Computed values

rhombohedral V$_{2}$O$_{3}$, +2% biaxial strain parallel to (11$\bar{2}$0) | r²SCAN | net magnetization 0.80 μ_B/atom
tetragonal ZnIn$_{6}$SiN$_{8}$ in P$\bar{4}$2m | r²SCAN | E$_{f}$ -0.22 eV atom⁻¹
orthorhombic NiIn$_{3}$ in Cmcm | r²SCAN | d$_{NN}$(Ni–In) 2.70 angstrom
hexagonal Co$_{9}$SnGe$_{8}$ in P$\bar{6}$m2 | r²SCAN | computed band gap E$_{g}$ 0.00 eV
cubic LiNiH$_{3}$ in Pm$\bar{3}$m | r²SCAN | phonon cutoff energy 230 meV
alpha-TeO$_{2}$ | r²SCAN | B/G ratio 1.96 | longitudinal sound velocity v$_{L}$ 3.38 km/s | transverse speed of sound 1.86 km/s | mean sound velocity v$_{m}$ 2.08 km/s | Debye temperature T$_{D}$ 250 K | glass limit of κ$_{lat}$ 0.65 W/m·K [lab value: longitudinal speed of sound = 3.512 km/s (tetragonal, 298 K, Hill average from single-crystal constants, ultrasonic pulse), transverse speed of sound = 0.617 km/s (slow shear mode), mean speed of sound = 1.907 km/s (single crystal, 303 K), Debye temperature = 232 K (calorimetric, specific heat down to 0.06 K)]
tetragonal Sr$_{3}$Hg$_{2}$ in P4/mbm, (100)-oriented surface, top layer a half-occupied layer of Sr, then Hg | r²SCAN | displacement of surface strontium atoms away from the middle of the slab 0.03 angstrom
defect chalcopyrite HgAl$_{2}$Te$_{4}$ | r2SCAN+rVV10 | electron effective mass 0.29 m_0